First-principles data

- BaRhInSn (R3m, #160): r2SCAN meta-GGA hyperbolic bandwidth 0.00 eV, avg. Im ε_inter for λ from 800 to 2500 nm 21
- SiSb (C2/m, #12): r2SCAN+rVV10 m_h* (DOS) 1.4 m0, effective density of states at the valence band edge at room temperature 4e+19 cm⁻³, energy separation between the two highest valence bands 0.24 eV
- GaAl2Te3 (C2/m, #12): r2SCAN+rVV10 rms displacement of Te along the a axis at 298 K 0.133 Å, root-mean-square displacement of tellurium atoms along b at 298 K 0.111 Å, root-mean-square displacement of tellurium along the c axis at 298 K 0.125 Å
- YbHf(PO4)2 (C2/m): r2SCAN meta-GGA formation energy relative to the convex hull 70 meV per atom, atomisation energy per atom 6.17 eV per atom, ρ 5.73 g/cc, ΔE_f with SOC -3.003 eV per atom
- gamma-zirconium monohydride: r2SCAN meta-GGA unscreened Drude plasma energy 3.96 eV, lowest principal unscreened plasma frequency 3.19 eV, energy of the lowest plasmon mode 8.12 eV, solar absorptance of an opaque sample 46 %, light transmittance τ_v of a 10 nm layer 28 %, hyperbolic bandwidth 0.00 eV
- Ti2MoFe (P4/mmm, #123): r2SCAN meta-GGA Néel temperature 882 K, T_MFA 1220 K, Curie–Weiss temperature 1080 K, spin-wave velocity v_sw (maximum) 30 km/s
- Zr2W4Zn3C3 (C2/c, #15): r2SCAN meta-GGA bulk resistivity times mean free path along the axis where the product is largest 32.5 ×10⁻¹⁶ Ω m²
- ordered Ge1.5Si1.5N4 (R3, #146), (0001) in-plane biaxial strain of +1.5%: DFT (PBEsol) ε_zz (z normal to the (0001) plane) -0.706 %
- Cu5Al2Te7 (C2, #5): r2SCAN+rVV10 bulk resistivity times mean free path along the axis where the product is largest 29.8 ×10⁻¹⁶ Ω m²
- BaRe2Os2Si4 (C2/m): BEEF-vdW ρ 10.32 g/cc, energy relative to competing phases 141 meV per atom, DOS at the Fermi level 0.46 per eV per atom
- W4Al17 (C2/c, #15): r2SCAN meta-GGA Bader volume averaged over W sites 34.0 Å^3, Bader volume averaged over Al sites 10.7 Å^3
- Fe7Ni (P4/mmm): DFT (PBEsol) (remark: doubtful) DOS within ~0.4 eV of E_F 1.323 states/eV per atom, spin polarisation in the vicinity of the Fermi level 9.07 %, largest single-site spin moment (m_max) 1.777 μ_B
- C6H4BO2Cl (C2/c, #15): r2SCAN+rVV10 computed direct band gap 3.79 eV
- Y3Ni2Ga7 (Cmmm, #65): r2SCAN meta-GGA cell volume per atom 18.2 A^3/atom
- Ni2Ru3Rh6 (P-1, #2): r2SCAN meta-GGA partial DOS of Ni 3d states at E_F per eV and Ni atom 1.21, partial DOS of Ru 4d states at E_F per eV and Ru atom 1.11, partial DOS of Rh 4d states at E_F per eV and Rh atom 1.05
- Al4Ni3Ag (P-4m2, #115), uniaxial [001] strain of -0.8%: PBEsol+DMFT largest lasting magnetic moment of any d shell in the paramagnetic regime 0.063 μ_B, largest unscreened (instantaneous) d-shell local moment 0.962 μ_B, effective mass enhancement 1.198
- cobalt difluoride (Pnma, #62): r2SCAN+U average cobalt spin moment with its induced spin polarisation included 3 μ_B
- Mg2WMoN4 (P-6m2, #187): r2SCAN shifted to the HSE06 gap n(0) 3.15, high-frequency dielectric constant 9.94, n(589 nm) 3.51, Δn (long-wavelength limit) 0.728, birefringence value (Δn) at λ = 589 nm 1.069, E_onset (direct absorption, α = 1/μm) 2.29 eV
- RaHAt (P4/nmm, #129): r2SCAN+rVV10 conduction-band effective mass parallel to the ab plane 0.37 m0, m_e* along c 0.78 m0
- Ti3Ni4Sb4 (I-42m), (101) surface, ending in half a plane of Sb over Ni, from the bulk band edges: HSE06 hybrid DFT E_vac − E_CBM 3.92 eV
- LiRaYS3 (Cmcm): r2SCAN meta-GGA F_vib(50 K) 37 meV per atom, F_vib(100 K) 34 meV per atom, F_vib(200 K) 16 meV per atom, F_vib(298 K) -11 meV per atom, F_vib(600 K) -137 meV per atom, F_vib(1000 K) -363 meV per atom
- LiNbO3-type ZnSnO3 (R3c), O vacancy: r2SCAN with HSE06 band edges N_unpaired (q = +2) 0.00, N_unpaired (q = +1) 1, N_unpaired (q = 0) 0.00
- Fe2CoPdN (P4/mmm, #123): r2SCAN meta-GGA total magnetic moment per atom 1.56 μ_B/atom
- IGZO (P2/m, #10), gallium-on-zinc antisite defect next to silicon at the gallium position (Ga_Zn–Si_Ga), ordered alloy phase: HSE06 hybrid DFT total magnetic moment in charge state +2 0 μ_B
- BaAuGe (P-6m2): r2SCAN meta-GGA Im ε_inter at ħω = 3 eV 3.2, Im ε_inter at ħω = 5 eV 7.2
- BeHg4Te5 (Cm, #8): PET-MAD-S 1.6 (machine-learned potential) incompressibility 42 GPa
- K2Sn2Se5S (P1, #1): r2SCAN+D3(BJ) cell volume per atom 30.1 A^3/atom
- CaCu5-type YbNi5: r2SCAN meta-GGA formation energy from the elements -0.20 eV per atom; vs experiment: formation enthalpy -125.4 kJ/mol
- Ba2Sn3O8 (C2/m, #12), +1.5% biaxial strain in (001), no Poisson relaxation: HSE06 hybrid DFT computed E_g^dir 4.253 eV, energy relative to the unstrained structure 4.878 meV per atom, avg. in-plane stress (+ = tension) 3.124 GPa
- Sr2PtO4 (Pbam, #55): r2SCAN meta-GGA strontium electric field gradient (V_zz) -11.1 ×10²¹ V/m², asymmetry parameter of the electric field gradient at Sr 0.63, size of the Sr NMR quadrupolar coupling C_Q 82.0 MHz, frequency of the uppermost Sr NQR line 13.2 MHz
- V2MoO8 (C2/m, #12): r2SCAN meta-GGA total magnetic moment per atom 0.00 μ_B/atom
- BaLaMg17 (R3m, #160): r2SCAN meta-GGA modulus of elasticity in shear 26.5 GPa, Young's modulus E 64.0 GPa, Poisson's ratio σ 0.21, ρ 2.35 g/cc, K 36.2 GPa, elastic anisotropy index Aᵁ 0.07